{"formula": "Tl2CdAs2Te5", "sg": "R3m", "xc": "HSE06 with spin-orbit coupling", "HSE06 lowest direct band gap minus fundamental band gap, both including spin–orbit coupling [eV]": 0.17, "ΔE_valley (VBM, HSE06) [meV]": 97}
{"formula": "Zr2SiN3Cl3", "sg": "P31m", "xc": "r2SCAN+rVV10", "calculated energy gap [eV]": 2.34}
{"formula": "RuPo₂", "sg": "Pbcn", "xc": "HSE06", "calculated lowest direct bandgap [eV]": 0.54}
{"formula": "CsNaPtP₂", "sg": "Cmcm", "xc": "HSE06", "calculated lowest direct bandgap [eV]": 1.15}
{"formula": "BaPH", "sg": "P2₁/m", "xc": "HSE06", "calculated lowest direct bandgap [eV]": 1.44}
{"formula": "Na₂PtO₂", "sg": "Immm", "case": "+0.5% uniaxial deformation along [001]", "xc": "PBE", "strain energy Es [meV per atom]": 0.074, "axial stress under uniaxial loading (tensile positive) [GPa]": 0.474}
{"formula": "CsNbW₂O₉", "sg": "Cmm2", "xc": "HSE06", "volume per atom [A^3/atom]": 14.5}
{"formula": "ZrCo4Pt", "sg": "F-43m", "xc": "r2SCAN", "maximum local moment m_max [μ_B]": 1.88, "magnetic polarization J [T]": 1.00, "magnitude of the spin polarisation P at the Fermi energy [%]": 60, "E(lowest non-FM order) − E(FM) [meV per magnetic atom]": 97}
{"formula": "half-Heusler ZrCoSb", "xc": "PBEsol", "polycrystalline shear modulus in the Voigt-Reuss-Hill approximation [GPa]": 84.90, "Hill-averaged Young's modulus [GPa]": 214.3, "elastic stiffness coefficient c11 [GPa]": 293.8, "elastic stiffness coefficient c12 [GPa]": 78.43, "elastic stiffness coefficient c44 [GPa]": 72.38, "expt.": "Young's modulus 207 GPa (sound velocities)"}
{"formula": "CsKTe", "sg": "Pbca", "xc": "r2SCAN", "ρ [g cm⁻³]": 3.66, "cohesive energy [eV/atom]": 2.50}
{"formula": "LuZr₄Pb₃Se", "sg": "P3̄1m", "xc": "r2SCAN", "volume per atom [A^3/atom]": 22.9}
{"formula": "LaIr₂As₂", "sg": "P4/nmm", "case": "(110) slab, 4.3 Å thick film", "xc": "PET-OMAD-S (machine-learned potential)", "surface energy σ [J/m^2]": 0.95}
{"formula": "fluorite-type PtAl2", "sg": "Fm-3m", "xc": "PBEsol", "elastic stiffness coefficient c44 [GPa]": 46.68, "Voigt-Reuss-Hill Poisson ratio ν_VRH": 0.364, "longitudinal wave speed cL in a polycrystal [km s⁻¹]": 4.920, "transverse wave speed cT in a polycrystalline solid [km s⁻¹]": 2.275, "Debye characteristic temperature from elastic data [K]": 296.3}
{"formula": "AlAsO4", "sg": "I41md", "xc": "r2SCAN", "formation energy [eV/atom]": -2.15, "expt.": "AlAsO4 (P3121): formation enthalpy -1431.1 kJ/mol (298.15 K)"}
{"formula": "Na₂TiTeO₆", "sg": "R3", "xc": "r2SCAN, Reuss's bound at 300 K", "bulk modulus (Reuss bound) at 300 K calculated with r²SCAN [GPa]": 72.1}
{"formula": "Nb₃AsSe₃", "sg": "P6₃/m", "xc": "r2SCAN+rVV10", "volume per atom [A^3/atom]": 21.5}
{"formula": "K₂NiVF₆", "sg": "Fm3̄m", "xc": "r2SCAN", "volume per atom [A^3/atom]": 13.4}
{"formula": "α-Sn", "sg": "Fd3̄m", "case": "under biaxial strain of +2.25% in the (110) plane", "xc": "PET-OMAD-S (machine-learned potential)", "volume per atom [A^3/atom]": 35.8, "expt.": "unstrained Sn (Fd-3m): volume 34.19 Å³/atom (diffraction)"}
{"formula": "BaFe₂Se₂S₂", "sg": "Cm", "xc": "r2SCAN", "volume per atom [A^3/atom]": 24.7}
{"formula": "ordered Mg₀.₅Zn₀.₅O", "sg": "Pmn2₁", "xc": "PBEsol", "static k value": 7.3}
{"formula": "BaH₃BO₄", "sg": "P6₃", "xc": "r2SCAN+rVV10", "net magnetic moment μ [μB per atom]": 0.00}
{"formula": "1T'-TaTe₂", "sg": "C2/m", "xc": "r2SCAN+rVV10", "monolayer ionization potential [eV]": 4.91, "ΔE_vac across an isolated layer [eV]": 0.00, "calculated ΔEg (free-standing 1L − bulk) [eV]": 0.00, "net sheet magnetisation of a free-standing layer [μB per nm²]": 0, "exfoliation energy per unit area [meV/Å²]": 26.9}
{"formula": "Fe₄CoIr₃", "sg": "P4/mmm", "xc": "r2SCAN", "maximum local moment m_max [μ_B]": 3.32, "magnetic polarization J [T]": 0.00, "magnitude of the spin polarisation P at the Fermi energy [%]": 0.0, "E(lowest non-FM order) − E(FM) [meV per magnetic atom]": -30}
{"formula": "HT-LiCoO₂", "xc": "r2SCAN+U, of the electrons alone, at long wavelengths", "linear birefringence": 0.553, "optical index n": 2.300}
{"formula": "ThGeS", "sg": "P4/nmm", "xc": "r2SCAN+rVV10", "net magnetic moment μ [μB per atom]": 0.00}
{"formula": "hcp Zn", "case": "+1.2% uniaxial deformation along [112̄0]", "xc": "MACE-MPA-0 (machine-learned potential)", "volume per atom [A^3/atom]": 15.2, "expt.": "unstrained Zn (P63/mmc): volume 15.21 Å³/atom (diffraction)"}
{"formula": "Mn2Rh4AlSb", "sg": "P4/mmm", "xc": "r2SCAN", "maximum local moment m_max [μ_B]": 4.01, "magnetic polarization J [T]": 1.01, "magnitude of the spin polarisation P at the Fermi energy [%]": 74, "E(lowest non-FM order) − E(FM) [meV per magnetic atom]": 26}
{"formula": "CaCN2", "sg": "R-3m", "case": "on the lattice of CdCN2", "xc": "LDA", "lowest ω_opt(Γ) (< 0 if imaginary) [cm-1]": 297.0}
{"formula": "Fe15MoO24", "sg": "P3m1", "xc": "r2SCAN+U", "maximum local moment m_max [μ_B]": 3.94}
{"formula": "Li2SrCaH6", "sg": "R32", "xc": "r2SCAN+rVV10", "net magnetic moment μ [μB per atom]": 0.00}
{"formula": "Ru₂CoNi₃Al₆", "sg": "Cmmm", "case": "(010) slab, 18.7 Å thick film", "xc": "r2SCAN+rVV10", "surface energy σ [J/m^2]": 2.26}
{"formula": "K₂BaTe₂", "sg": "Pnma", "case": "(110) slab", "xc": "r2SCAN+rVV10", "surface energy σ [J/m^2]": 0.30}